Calculated properties

r2SCAN meta-GGA predicts that Ti4Co5Ga (P4/mmm) (remark: metallic, and in good metals electrons carry most of the heat) has a bulk over shear modulus of 1.78, a longitudinal sound speed of 6.36 km/s, a transverse sound speed of 3.61 km/s, a mean sound speed of 4.01 km/s, a Debye temperature of 508 K and a minimum lattice thermal conductivity of 1.4 W/(m K).
r²SCAN+SOC gives NH₅GaBP₂O₉ (P2₁/c) a r2SCAN gap with the coupling of 5.71 eV.
HSE06 hybrid DFT gives BiMn3(IO3)(SeO3)7 (P1) a computed least direct gap of 2.08 eV, a density of 4.19 g/cm³ and an energy above competing phases of 40 meV/atom.
r2SCAN meta-GGA predicts that the (10-11) surface of Nb2Ru3Ge2 (R3m) (ending in Ge over Ru, Nb, Ru, Ge and Ru) has a work function of 4.32 eV.
r²SCAN+U predicts that CrLaTeO₆ (P3̄1c) (at 600 kelvin) has a frequency below which heat is carried (50%) of 73 cm-1 and a frequency below which heat is carried (90%) of 316 cm-1.
r2SCAN meta-GGA gives Ag₅Pd₆S (Immm) a colour CIELAB (L*) of 79, a colour CIELAB (a*) of 1, a colour CIELAB (b*) of 5 and a colour CIELAB (C*) of 5.
r2SCAN meta-GGA predicts that Ru₅W₂TiB₂ (P4/mbm) has a reflectance (450 nm) of 59 %, a reflectance (550 nm) of 57 %, a reflectance (633 nm) of 55 % and a reflectance (650 nm) of 56 %.
r²SCAN+U+rVV10 gives Cr₂Cs₃Br₉(101̄1) (P6₃/mmc) (terminated by Br over Cs) a filled surface states above valence top of 0.27 eV, an empty surface states below conduction bottom of 0.15 eV and a tensile surface stress averaged over directions of 0.0 N/m.
r²SCAN+rVV10 gives Cs2CdBr3Cl (Immm) a mean Bader charge (Cs) of 0.85 e, a mean Bader charge (Cd) of 1.13 e, a mean Bader charge (Br) of -0.71 e and a mean Bader charge (Cl) of -0.73 e.
r2SCAN meta-GGA predicts that a randomly substituted solid solution of AgAl₀.₁₂₅Ga₀.₈₇₅Se₂ (I4̄2d) has a mean nearest neighbour distances (Al–Se) of 2.40 Å and a mean nearest neighbour distances (Ga–Se) of 2.42 Å.
HSE06 hybrid DFT predicts that HgCuSI(010) (Pna2₁) (8.3-Å-thick slab) has a surface electron affinity of 3.86 eV.
r2SCAN meta-GGA predicts that UFeSi (Pnma) (no spin) has a volume of 15.0 Å³/atom. Measurements on UFeSi (Pnma) find a volume of 16.23 Å³/atom (diffraction).
r2SCAN meta-GGA predicts that an isolated S impurity in In₂PdCa (Cmcm) (remark: it replaces In) has a heat of solution at saturation of 2.74 eV and a change of volume of 2.4 Å³ per solute atom.
r²SCAN+rVV10 predicts that ZrSi₂ (010) (Cmcm) on a Bi₂Te₃ (0001) (R3̄m) substrate has a shortest distance across of 2.86 Å and an interface dipole of -0.196 eV.
r²SCAN+rVV10 gives LaSCl (R3̄m) a bulk modulus of 26 GPa.
r²SCAN+U gives CuFeCrO4 (P4122) an electron mass (in the ab plane) of 6.3 m_e and an electron mass (along c) of 2.8 m_e.
r2SCAN meta-GGA predicts that D024 HfPt3 (P63/mmc) has a mean interband ε2 from 800 to 2500 nm of 22.
r²SCAN+rVV10 with HSE06 band edges predicts that a Li₂Te (110) (Fm3̄m)/YNiSb (110) (F4̄3m) heterostructure has a valence offset (film less substrate) of -2.03 eV and a conduction offset (film less substrate) of 0.484 eV.
r2SCAN meta-GGA gives SnPtRhTi (I4̄m2) an electrons per atom (filled shells, Ti 3d) of 2.8, a band centre from the Fermi level (filled shells, Ti 3d) of -2.63 eV, an electrons per atom (filled shells, Rh 4d) of 8.4, a band centre from the Fermi level (filled shells, Rh 4d) of -3.12 eV, an electrons per atom (filled shells, Pt 5d) of 9.0 and a band centre from the Fermi level (filled shells, Pt 5d) of -4.41 eV.
r2SCAN meta-GGA predicts that CsH₂PO₂ (Pnma) has an elastic constant (C44) of 3.5 GPa, an elastic constant (C55) of 2.6 GPa and an elastic constant (C66) of 1.5 GPa.
r2SCAN meta-GGA predicts that ilmenite-type ZnSiO3 (R-3) (-1.5% uniaxial strain along [1-100]) has a lowest optical phonon at the zone centre (negative if imaginary) of 148.5 cm⁻¹.
r2SCAN meta-GGA predicts that In₃AgPt₂La₃ (P6̄2m) has a formation energy of -0.93 eV/atom.
HSE06+D3 predicts that C₆H₁₀N₄O (P1̄) (at 1 GPa) has a computed smallest direct gap of 5.122 eV and a hole mass (harmonic mean over directions) of 4.155 m_e.
HSE06 hybrid DFT predicts that TiZr₃Se₂Te₆ (P2/m) has a computed band gap of 0.00 eV.